Task: estimate the HSE06 result for SiO2 [P212121] (+2% biaxial strain in the (010) plane, other dimensions held).
Answer: calculated lowest direct bandgap 7.447 eV
Experiment gives unstrained SiO2 (P42/mnm) an optical gap of 8.75 eV (single crystal, 290 K, optical absorption threshold).

Q: What does r²SCAN+SOC give for holes in Y3CuSiS7 [P63]?
A: The Seebeck coefficient (1e+18 cm⁻³ doping, 300 K) is 580 μV/K, the Seebeck coefficient (1e+19 cm⁻³ doping, 300 K) is 383 μV/K, the Seebeck coefficient (1e+20 cm⁻³ doping, 300 K) is 196 μV/K and the Seebeck coefficient (1e+21 cm⁻³ doping, 300 K) is 55 μV/K.